* SnGe2SiO8 (Cmmm, No. 65): PET-OMAD-S (machine-learned potential) softest optical mode frequency at q = 0 (negative if unstable) 130.1 cm-1, directionally averaged linear coefficient of thermal expansion (CTE) at 300 K 5.602 10⁻⁶/K, average Grüneisen parameter at 300 K 1.246, isobaric heat capacity at 300 K 207.5 J/(mol K), standard entropy at 298.15 K 168.8 J/(mol K)
* AgCuO2 (Pmmm, No. 47): DFT (PBEsol) softest optical mode frequency at q = 0 (negative if unstable) 112.2 cm-1, directionally averaged linear coefficient of thermal expansion (CTE) at 300 K 4.941 10⁻⁶/K, average Grüneisen parameter at 300 K 0.662, isobaric heat capacity at 300 K 84.92 J/(mol K), standard entropy at 298.15 K 101.24 J/(mol K)
* Ga5P2As2Sb (Imm2, No. 44): r2SCAN meta-GGA softest optical mode frequency at q = 0 (negative if unstable) 53.86 cm-1, directionally averaged linear coefficient of thermal expansion (CTE) at 300 K 5.410 10⁻⁶/K, average Grüneisen parameter at 300 K 0.717, isobaric heat capacity at 300 K 228.7 J/(mol K), standard entropy at 298.15 K 314.1 J/(mol K)
* ordered InP0.6Sb0.4 (I-4m2, No. 119): DFT (PBEsol) softest optical mode frequency at q = 0 (negative if unstable) 33.40 cm-1, directionally averaged linear coefficient of thermal expansion (CTE) at 300 K 4.018 10⁻⁶/K, average Grüneisen parameter at 300 K 0.492, isobaric heat capacity at 300 K 46.82 J/(mol K), standard entropy at 298.15 K 76.40 J/(mol K)
* Al3PAsSb (P3m1): DFT (PBEsol) softest optical mode frequency at q = 0 (negative if unstable) 51.61 cm-1, directionally averaged linear coefficient of thermal expansion (CTE) at 300 K 3.417 10⁻⁶/K, linear thermal expansion coefficient perpendicular to the c axis at 300 K 3.633 10⁻⁶/K, CTE ∥ c at 300 K 2.984 10⁻⁶/K, average Grüneisen parameter at 300 K 0.457, isobaric heat capacity at 300 K 132.00 J/(mol K)
* CdInPS (R3m, No. 160): DFT (PBEsol) softest optical mode frequency at q = 0 (negative if unstable) 45.69 cm-1, directionally averaged linear coefficient of thermal expansion (CTE) at 300 K 5.042 10⁻⁶/K, average Grüneisen parameter at 300 K 0.637, isobaric heat capacity at 300 K 91.80 J/(mol K), standard entropy at 298.15 K 136.16 J/(mol K)
* Ca6Sn2O (Fm-3m, No. 225): DFT (PBEsol) softest optical mode frequency at q = 0 (negative if unstable) 36.15 cm-1, directionally averaged linear coefficient of thermal expansion (CTE) at 300 K 17.21 10⁻⁶/K, average Grüneisen parameter at 300 K 1.477, isobaric heat capacity at 300 K 216.27 J/(mol K), standard entropy at 298.15 K 315.45 J/(mol K)
* YScP2 (R-3m, No. 166): DFT (PBEsol) softest optical mode frequency at q = 0 (negative if unstable) 170.7 cm-1, directionally averaged linear coefficient of thermal expansion (CTE) at 300 K 8.998 10⁻⁶/K, linear thermal expansion coefficient perpendicular to the c axis at 300 K 9.164 10⁻⁶/K, CTE ∥ c at 300 K 8.667 10⁻⁶/K, average Grüneisen parameter at 300 K 1.403, isobaric heat capacity at 300 K 91.00 J/(mol K)
* Al4PAs2Sb (Pmm2, No. 25): PET-OMAD-S (machine-learned potential) softest optical mode frequency at q = 0 (negative if unstable) 65.33 cm-1, directionally averaged linear coefficient of thermal expansion (CTE) at 300 K 3.897 10⁻⁶/K, average Grüneisen parameter at 300 K 0.495, isobaric heat capacity at 300 K 176.32 J/(mol K), standard entropy at 298.15 K 223.60 J/(mol K)
* MgSnO3 (R3c, No. 161): DFT (PBEsol) softest optical mode frequency at q = 0 (negative if unstable) 187.6 cm-1, directionally averaged linear coefficient of thermal expansion (CTE) at 300 K 7.077 10⁻⁶/K, average Grüneisen parameter at 300 K 1.247, isobaric heat capacity at 300 K 95.05 J/(mol K), standard entropy at 298.15 K 82.25 J/(mol K)
* In4PAs3 (I-42m): DFT (PBEsol) softest optical mode frequency at q = 0 (negative if unstable) 52.03 cm-1, directionally averaged linear coefficient of thermal expansion (CTE) at 300 K 4.439 10⁻⁶/K, average Grüneisen parameter at 300 K 0.545, isobaric heat capacity at 300 K 188.48 J/(mol K), standard entropy at 298.15 K 301.20 J/(mol K)
* Al3PAs2 (Imm2, No. 44): DFT (PBEsol) softest optical mode frequency at q = 0 (negative if unstable) 91.98 cm-1, average ε∞ 9.140, directionally averaged linear coefficient of thermal expansion (CTE) at 300 K 3.522 10⁻⁶/K, average Grüneisen parameter at 300 K 0.500, isobaric heat capacity at 300 K 129.90 J/(mol K), standard entropy at 298.15 K 153.42 J/(mol K)
* SbInSe2 (R-3m, No. 166): PET-OMAD-S (machine-learned potential) softest optical mode frequency at q = 0 (negative if unstable) 64.09 cm-1, directionally averaged linear coefficient of thermal expansion (CTE) at 300 K 11.88 10⁻⁶/K, average Grüneisen parameter at 300 K 1.142, isobaric heat capacity at 300 K 99.16 J/(mol K), standard entropy at 298.15 K 189.56 J/(mol K)
* Al2B3N4P (Imm2, No. 44): r2SCAN meta-GGA softest optical mode frequency at q = 0 (negative if unstable) 215.4 cm-1, directionally averaged linear coefficient of thermal expansion (CTE) at 300 K 3.491 10⁻⁶/K, average Grüneisen parameter at 300 K 1.001, isobaric heat capacity at 300 K 134.7 J/(mol K), standard entropy at 298.15 K 86.51 J/(mol K)
* Sr2Rh (Fm-3m, No. 225): r2SCAN meta-GGA softest optical mode frequency at q = 0 (negative if unstable) 101.5 cm-1, directionally averaged linear coefficient of thermal expansion (CTE) at 300 K 20.02 10⁻⁶/K, average Grüneisen parameter at 300 K 1.575, isobaric heat capacity at 300 K 77.46 J/(mol K), standard entropy at 298.15 K 148.53 J/(mol K)
* InGaAl2N4 (Amm2, No. 38): PET-OMAD-S (machine-learned potential) softest optical mode frequency at q = 0 (negative if unstable) 107.3 cm-1, directionally averaged linear coefficient of thermal expansion (CTE) at 300 K 3.579 10⁻⁶/K, average Grüneisen parameter at 300 K 0.768, isobaric heat capacity at 300 K 138.40 J/(mol K), standard entropy at 298.15 K 121.76 J/(mol K)
* Nb3Co (Pm-3n, No. 223): r2SCAN meta-GGA softest optical mode frequency at q = 0 (negative if unstable) 121.3 cm-1, directionally averaged linear coefficient of thermal expansion (CTE) at 300 K 6.012 10⁻⁶/K, average Grüneisen parameter at 300 K 1.474, isobaric heat capacity at 300 K 97.32 J/(mol K), standard entropy at 298.15 K 130.12 J/(mol K)
* alpha-PbO2-type MgH2, started as Pca21: DFT (PBEsol) softest optical mode frequency at q = 0 (negative if unstable) 177.7 cm-1, isobaric heat capacity at 300 K 35.70 J/(mol K), standard entropy at 298.15 K 31.86 J/(mol K); vs expt.: MgH2 (P42/mnm): heat capacity 35.4 J/(mol K) (298.15 K, evaluated compilation), standard entropy 31.1 J/(mol K) (single crystal, 298 K)
* In3PAsSb (P3m1, No. 156): DFT (PBEsol) softest optical mode frequency at q = 0 (negative if unstable) 28.87 cm-1, directionally averaged linear coefficient of thermal expansion (CTE) at 300 K 4.607 10⁻⁶/K, linear thermal expansion coefficient perpendicular to the c axis at 300 K 4.658 10⁻⁶/K, CTE ∥ c at 300 K 4.505 10⁻⁶/K, average Grüneisen parameter at 300 K 0.542, isobaric heat capacity at 300 K 142.08 J/(mol K)
* ordered CaS0.25Se0.75 (P4/mmm, No. 123): DFT (PBEsol) softest optical mode frequency at q = 0 (negative if unstable) 63.21 cm-1, directionally averaged linear coefficient of thermal expansion (CTE) at 300 K 14.67 10⁻⁶/K, linear thermal expansion coefficient perpendicular to the c axis at 300 K 15.38 10⁻⁶/K, CTE ∥ c at 300 K 13.25 10⁻⁶/K, average Grüneisen parameter at 300 K 1.489, isobaric heat capacity at 300 K 48.16 J/(mol K)
* CuAl5 (C2/m, No. 12): r2SCAN meta-GGA softest optical mode frequency at q = 0 (negative if unstable) 110.5 cm-1, directionally averaged linear coefficient of thermal expansion (CTE) at 300 K 17.14 10⁻⁶/K, average Grüneisen parameter at 300 K 2.076, isobaric heat capacity at 300 K 141.42 J/(mol K), standard entropy at 298.15 K 167.82 J/(mol K)
* LaSi2NbO8 (I-4m2, No. 119): DFT (PBEsol) softest optical mode frequency at q = 0 (negative if unstable) 81.57 cm-1, average ε∞ 4.619, directionally averaged linear coefficient of thermal expansion (CTE) at 300 K 2.530 10⁻⁶/K, average Grüneisen parameter at 300 K 0.563, isobaric heat capacity at 300 K 208.9 J/(mol K), standard entropy at 298.15 K 197.6 J/(mol K)
* Al3As2Sb (P3m1, No. 156): PET-OMAD-S (machine-learned potential) softest optical mode frequency at q = 0 (negative if unstable) 53.18 cm-1, directionally averaged linear coefficient of thermal expansion (CTE) at 300 K 2.996 10⁻⁶/K, linear thermal expansion coefficient perpendicular to the c axis at 300 K 4.889 10⁻⁶/K, CTE ∥ c at 300 K -0.789 10⁻⁶/K, average Grüneisen parameter at 300 K 0.362, isobaric heat capacity at 300 K 134.64 J/(mol K)
* zircon-type ScVO4: DFT (PBEsol) softest optical mode frequency at q = 0 (negative if unstable) 97.49 cm-1, directionally averaged linear coefficient of thermal expansion (CTE) at 300 K 5.480 10⁻⁶/K, average Grüneisen parameter at 300 K 1.005, isobaric heat capacity at 300 K 111.06 J/(mol K), standard entropy at 298.15 K 110.88 J/(mol K); vs expt.: linear thermal expansion coefficient 12.95 10⁻⁶/K (zircon, along c, 293 to 1473 K, high-temperature XRD)
* RuAsSe (P21/c): PET-OMAD-S (machine-learned potential) softest optical mode frequency at q = 0 (negative if unstable) 107.8 cm-1, directionally averaged linear coefficient of thermal expansion (CTE) at 300 K 7.057 10⁻⁶/K, average Grüneisen parameter at 300 K 1.370, isobaric heat capacity at 300 K 69.30 J/(mol K), standard entropy at 298.15 K 82.14 J/(mol K)
* AlN: r2SCAN meta-GGA softest optical mode frequency at q = 0 (negative if unstable) 249.9 cm-1, directionally averaged linear coefficient of thermal expansion (CTE) at 300 K 2.827 10⁻⁶/K, linear thermal expansion coefficient perpendicular to the c axis at 300 K 3.011 10⁻⁶/K, CTE ∥ c at 300 K 2.459 10⁻⁶/K, average Grüneisen parameter at 300 K 0.755, isobaric heat capacity at 300 K 29.74 J/(mol K); vs expt.: linear thermal expansion coefficient 2.56 10⁻⁶/K (295 K, compiled room-temperature measurements), linear thermal expansion coefficient 5.27 10⁻⁶/K (hexagonal, in the basal plane, 293 to 1073 K), linear thermal expansion coefficient 4.2 10⁻⁶/K (along c, 293 to 1073 K), heat capacity 30.2 J/(mol K) (ceramic, 300 K)
* ordered Ti0.5Zr0.5B2 (P6/mmm, No. 191): PET-OMAD-S (machine-learned potential) softest optical mode frequency at q = 0 (negative if unstable) 248.1 cm-1, directionally averaged linear coefficient of thermal expansion (CTE) at 300 K 5.765 10⁻⁶/K, linear thermal expansion coefficient perpendicular to the c axis at 300 K 3.694 10⁻⁶/K, CTE ∥ c at 300 K 9.906 10⁻⁶/K, average Grüneisen parameter at 300 K 1.365, isobaric heat capacity at 300 K 47.19 J/(mol K)
* SnHfSi2O8 (C2/m, No. 12): PET-OMAD-S (machine-learned potential) softest optical mode frequency at q = 0 (negative if unstable) 92.85 cm-1, directionally averaged linear coefficient of thermal expansion (CTE) at 300 K 4.538 10⁻⁶/K, average Grüneisen parameter at 300 K 1.148, isobaric heat capacity at 300 K 208.8 J/(mol K), standard entropy at 298.15 K 175.6 J/(mol K)
* MgSnSe2 (R-3m, No. 166): PET-OMAD-S (machine-learned potential) softest optical mode frequency at q = 0 (negative if unstable) 73.10 cm-1, directionally averaged linear coefficient of thermal expansion (CTE) at 300 K 22.33 10⁻⁶/K, linear thermal expansion coefficient perpendicular to the c axis at 300 K 0.463 10⁻⁶/K, CTE ∥ c at 300 K 66.07 10⁻⁶/K, average Grüneisen parameter at 300 K 2.233, isobaric heat capacity at 300 K 100.80 J/(mol K)
* Y6Al2N (Fm-3m, No. 225): DFT (PBEsol) softest optical mode frequency at q = 0 (negative if unstable) 51.61 cm-1, directionally averaged linear coefficient of thermal expansion (CTE) at 300 K 10.25 10⁻⁶/K, average Grüneisen parameter at 300 K 1.227, isobaric heat capacity at 300 K 216.36 J/(mol K), standard entropy at 298.15 K 308.79 J/(mol K)
* TiSe (P-6m2): PET-OMAD-S (machine-learned potential) softest optical mode frequency at q = 0 (negative if unstable) 277.0 cm-1, directionally averaged linear coefficient of thermal expansion (CTE) at 300 K 10.22 10⁻⁶/K, linear thermal expansion coefficient perpendicular to the c axis at 300 K 11.68 10⁻⁶/K, CTE ∥ c at 300 K 7.326 10⁻⁶/K, average Grüneisen parameter at 300 K 1.579, isobaric heat capacity at 300 K 46.08 J/(mol K)
* SiN2 (Pa-3): DFT (PBEsol) softest optical mode frequency at q = 0 (negative if unstable) 402.2 cm-1, directionally averaged linear coefficient of thermal expansion (CTE) at 300 K 3.127 10⁻⁶/K, average Grüneisen parameter at 300 K 1.167, isobaric heat capacity at 300 K 36.18 J/(mol K), standard entropy at 298.15 K 18.165 J/(mol K)